DFT results

We ran r²SCAN on Sr2Rh4Ge3Sb (space group P-4m2) and found that its bandwidth of hyperbolic dispersion is 0.00 eV and its ⟨ε2^inter⟩ (800–2500 nm) is 39.
When γ-TiH (space group P4_2/mmc) is calculated with r²SCAN, the L* is 75, the CIELAB red-green coordinate a* is 2, the colour coordinate b* is -5 and the chroma (C*ab) is 6.
We ran r²SCAN on LaMgPd5P2 (space group P4/mmm) and found that its L* is 80, its CIELAB red-green coordinate a* is 1, its colour coordinate b* is 5 and its chroma (C*ab) is 5.
When 6H-SiC (space group P63mc) is calculated with r²SCAN (remark: signs depend on the cell's orientation), the ionic Pockels coefficient r13 is 0.26 pm/V and the ionic Pockels coefficient r51 is 0.25 pm/V.
We ran r²SCAN on K2AlH4F (space group P4/mmm) and found that its magnetic moment is 0.0 Bohr magnetons per atom.
When Sc4AsSe2S (space group P2/m) is calculated with r²SCAN, the Re εr at 633 nm wavelength is -0.06 and the imaginary permittivity ε″ at 633 nm is 3.7.
We ran r²SCAN+rVV10 on (H3O)HSO4 (space group P2_12_12_1) and found that its number of electrons in occupied 1s states per H atom is 0.4, its H 1s-band center vs. VBM (occupied states) is -8.07 eV, its number of electrons in occupied 3p states per S atom is 1.3, its S 3p-band center vs. VBM (occupied states) is -5.99 eV, its number of electrons in occupied 2p states per O atom is 4.9 and its O 2p-band center vs. VBM (occupied states) is -3.27 eV.
Measurements on Cu2In2O5 (Pna21) find a volume of 11.85 Å³/atom (diffraction). When Cu2In2O5 (space group Pna2_1) is calculated with r²SCAN, the volume is 12 A^3/atom.
We ran r²SCAN on Li4Ca(BO3)2 (space group Pnnm) (temperature: 300 K) and found that its cubic force at classical thermal amplitudes (% of harmonic) is 15, its percent 4-phonon contribution to τ⁻¹ of heat-carrying phonons is 15 and its percentage of κ_lat carried by phonon coherences is 13.
When an Au(111) coating on fluorite-type SrF2(110) is calculated with r²SCAN+rVV10, the interface distance d_int is 2.87 Å.
When AlGeSe (space group R-3m) is calculated with HSE06+D3, the theoretical bandgap is 1.3 eV.
We ran DD-RSH-CAM with spin-orbit coupling on Ca7Pb6La2Ge6Si3O34 (space group P-6) and found that its theoretical DD-RSH-CAM minimum direct gap minus fundamental gap is 0.00 eV.
When LiMgTlO3 (space group Imm2) is calculated with MACE-MPA-0+D3(BJ) (machine-learned potential), the minimum optical phonon frequency ω_min at the Γ point (imaginary modes negative) is 113.7 cm^-1.
We ran r²SCAN on a (20-21) slab of Pa2AlC (space group P6_3/mmc) and found that its surface energy γ is 1.2 J m⁻².
When free carriers (electrons) in YZn3N3 (space group P6_3/mmc) is calculated with r²SCAN+SOC, the peak thermoelectric power factor per relaxation time at 300 K is 1.6 ×10¹⁰ W/(m K² s), the peak thermoelectric power factor per relaxation time at 600 K is 4.4 ×10¹⁰ W/(m K² s) and the peak thermoelectric power factor per relaxation time at 900 K is 8.1 ×10¹⁰ W/(m K² s).
We ran GGA-PBEsol on strontium incorporated on the titanium sublattice (SrTi) in TiAu2 (space group I4/mmm) (1/9 substitution) and found that its lattice parameter a is 3.458 Å, its unit-cell edge length c is 8.536 Å, its average distance from the dopant site to its 10 nearest neighbors is 2.895 Å and its relative change in volume per atom is 3.472 %.